Simulation summary

When LuIrF6 (space group R-3) is calculated with r2SCAN+rVV10, the calculated energy band gap is 2.88 eV.
We ran HSE06 hybrid DFT on RbAuCl3 (space group No. 139) and found that its calculated energy band gap is 0.70 eV.
When LaLuS3 (space group Cmcm) is calculated with r2SCAN meta-GGA, the calculated energy band gap is 1.07 eV.
When CsCl (space group P63/mmc) is calculated with r2SCAN meta-GGA, the calculated energy band gap is 5.05 eV. Experimentally, CsCl (Pm-3m) has a band gap of 8.3 eV.